crystal; space group; system; theory; result; observed
calcium orthoplumbate; I4/mmm; -; HSE; calculated energy gap 2.84 eV; Ca2PbO4 (Pbam): optical gap 2.94 eV (from a Tauc plot, at an unstated temperature, by diffuse reflectance, on a powder)
TlDyS2; R-3m; -; r²SCAN + spin-orbit coupling; S (undoped, τ ∝ 1/DOS, 900 K) 899 uV/K; -
cesium hydride; Cmcm; -; r²SCAN+rVV10; "cesium electric field gradient (Vzz) -4.03 ×10²¹ V/m²; asymmetry parameter of the electric field gradient at Cs 0.80; magnitude of e²qQ/h at the Cs site 0.335 MHz; highest Cs NQR frequency 0.067 MHz; hydrogen electric field gradient (Vzz) 0.014 ×10²¹ V/m²; asymmetry parameter of the electric field gradient at H 0.82"; -
La2Rh3InGe4 (lanthanum rhodium indium germanide); P-4m2; -; r²SCAN; bulk resistivity times mean free path along the axis where the product is largest 32.6 ×10⁻¹⁶ Ω m²; -
La5Sb3Br; P63/mcm; -; r²SCAN; intrinsic resistivity at 300 K 78.0 uOhm cm; -
La3AlO6; Cmc21; -; r²SCAN; highest polar longitudinal optical phonon frequency 758 cm-1; -
Hf2Zr2N3 (hafnium zirconium nitride); R3m; -1.6% uniaxial strain along [0001]; r²SCAN; mean atomic volume 13.4 Å^3/atom; -
ZnSnSb2(101)/AgGaTe2(101) stack, coincidence cell 2; -; -; r²SCAN+rVV10; "work of separation 0.71 J/m²; shortest interatomic distance across the interface 2.55 Å"; -